With r2SCAN+rVV10, we obtain for As2GeSe4 in R-3m, #166 an average volume per atom of 22.7 Å³/atom. With r2SCAN, we obtain for intermetallic Fe2Ni3 in Fdd2, #43 an average volume per atom of 11.2 Å³/atom. In experiments on FeNbO4 (P2/c), the volume is 10.82 Å³/atom (diffraction). With PBEsol, we obtain for the iron niobium oxide FeNbO4 in Cmmm, #65 (remark: not the ground state) an average volume per atom of 11.0 Å³/atom. Calculations on the iron copper nitride FeCuN in P4/nmm, #129 (under 8 GPa) with HSE06 yield an average volume per atom of 10.3 Å³/atom. With r2SCAN, we obtain for the yttrium iridium aluminum silicide Y3IrAl3Si2 in P-62m, #189 an average volume per atom of 19.3 Å³/atom. In experiments on YTaO4 (P2/c), the volume is 12.22 Å³/atom (diffraction). Calculations on YTaO4 in Cmc21 with PBEsol yield an average volume per atom of 13.0 Å³/atom. With r2SCAN, we obtain for MgLaAgSiGe in C2221 an average volume per atom of 20.9 Å³/atom. When Ca3WO6 (P21/c) at ambient pressure is measured, the volume is 12.91 Å³/atom (diffraction). Calculations on the calcium tungsten oxide Ca3WO6 in Fm-3m, #225 (under 3 GPa) with PET-MAD-S 1.6 (machine-learned potential) yield an average volume per atom of 13.3 Å³/atom. Calculations on CMnN2 in P63/mmc, #194 with r2SCAN (remark: not the ground state) yield an average volume per atom of 11.6 Å³/atom. Calculations on intermetallic NiHg3 in Pm-3m, #221 with PET-OMat-S (machine-learned potential) yield an average volume per atom of 19.5 Å³/atom. Measurements on Ag2O3Si (P212121) find a volume of 13.35 Å³/atom (diffraction). With HSE06+D3, we obtain for Ag2O3Si in Cmc21, #36 an average volume per atom of 13.3 Å³/atom. Calculations on WInO4 in Cmmm (+1% biaxial strain in the (001) plane) with PBEsol yield an average volume per atom of 12.2 Å³/atom.